First-principles data

C7H3AgN2O6 (space group P21/c) by r²SCAN+rVV10 → bulk modulus 25 GPa
MoNb3 (space group Fm-3m) by r²SCAN → plasma frequency 8.55 eV, rms Fermi velocity 6.75 ×10⁵ m/s, resistivity times mean free path 4.95 ×10⁻¹⁶ Ω m²
SnPt2S6 (space group C2/m), Al at the Sn position (AlSn), growth conditions giving the lowest defect formation energy by r²SCAN+rVV10 with HSE06 band edges (remark: further charges may be stable) → formation energy with Fermi level at valence band top (charge 0) 1.06 eV, formation energy with Fermi level at valence band top (charge -1) 1.27 eV
Nb4Se3S (space group P-6m2), 10 GPa by PET-OMat-S (machine-learned potential) → lowest optical phonon at the zone centre (negative if imaginary) 93.45 cm⁻¹
Be4MgS2Se3 (space group R3m) by r²SCAN → static permittivity 7.6
Au2CsF7 (space group C2/c), O at the F position (OF), 4e site (0, 0.68, 0.25) by r²SCAN with HSE06 band edges (remark: further charges may be stable) → unpaired electrons (charge 0) 1, unpaired electrons (charge -1) 0.00
magnesium carbodiimide (space group I-42d) by derived from HSE06, and from the study of self-trapping (r²SCAN+rVV10, with the carrier's self-interaction removed), with any spin-orbit correction → calculated band gap, with any spin-orbit shift, less the depth of the self-trapped hole's level 3.98 eV
LiFe3Te4 (space group P-43m) by r²SCAN → calculated least direct gap 0.55 eV
perrhenic anhydride (space group P212121) by PBE+D3 (remark: D3 may have made this false) → volume 14.9 Å³ per atom [experimental value: volume 14.38 Å³/atom (diffraction)]
Ca2CdO3 (space group P-3m1) by RPA@r²SCAN (remark: doubtful: it includes the strain energy of another functional's geometry) → energy of formation -2.59 eV per atom
Ti2Sr2As2OF2 (space group I4/mmm) by r²SCAN → mean on site force constant (Sr) 99 N/m, mean on site force constant (Ti) 159 N/m, mean on site force constant (As) 114 N/m, mean on site force constant (O) 192 N/m, mean on site force constant (F) 78 N/m
HoRuB4 (space group Pbam) by r²SCAN → elastic constant (C11) 511 GPa, elastic constant (C12) 105 GPa, elastic constant (C13) 113 GPa, elastic constant (C22) 508 GPa, elastic constant (C23) 116 GPa, elastic constant (C33) 443 GPa
TaPd8 (space group I4/mmm) by GGA-PBEsol (remark: without LO-TO splitting) → top optical phonon 219 cm⁻¹
CH3Cl3Sn (space group Pnma), tin-119 Mössbauer spectra by r²SCAN+rVV10 → isomer shift against CaSnO3 or SnO2 (Sn) 1.33 mm/s, quadrupole splitting (Sn) 2.21 mm/s, field gradient Vzz (Sn) -26.5 ×10²¹ V/m², field gradient's asymmetry (Sn) 0.18
Ga2Cu2TeS3 (space group C2), (11-1) slab, Cu-terminated, with 2 S beneath, from the bulk band edges by r²SCAN → surface electron affinity 4.21 eV
Cu2Ni3Co (space group P4mm) by HSE (remark: doubtful: the cells may be in different spin or electronic states, so their differences needn't come from the stated change) → largest spin moment on one atom 2.185 μB
cadmium metatantalate (space group C2/m) by GGA-PBEsol → hole mass (harmonic mean over directions) 1.145 m_e
C11H6O4 (space group P-1) by r²SCAN+rVV10 → elastic constant (C11) 35.7 GPa, elastic constant (C12) 9.3 GPa, elastic constant (C13) 11.8 GPa, elastic constant (C22) 18.3 GPa, elastic constant (C23) 12.3 GPa, elastic constant (C33) 28.1 GPa
Ga4TeSe3 (space group P63mc), at 300 K by r²SCAN+rVV10 → cubic forces at classical thermal displacements percent of harmonic 17, four phonon percent of heat carrying phonons scattering 9, tunnelling percent of conductivity 0.00
MgLa2Sb4 (space group P-4m2) by vdW-DF-cx → energy of formation -0.85 eV per atom
GeSi5C2 (space group Pm) by HSE (remark: doubtful: the k-mesh, or the interpolation on it, may be too coarse) → density of states within about 0.2 eV of the Fermi level 0.140 states/eV per atom
AlAgSeS (space group Cc), (010) slab, AgSe-terminated, with Al beneath by r²SCAN → tensile surface stress averaged over directions 0.5 N/m
Ca2PF (space group Pmmn), (010) slab, film 10.6 angstroms in thickness by PBEsol+D3(BJ) → surface ionization energy 2.24 eV
TiHf3S2Se6 (space group P3m1) by r²SCAN+D3(BJ) → lattice constant a 3.675 Å, lattice constant c 24.31 Å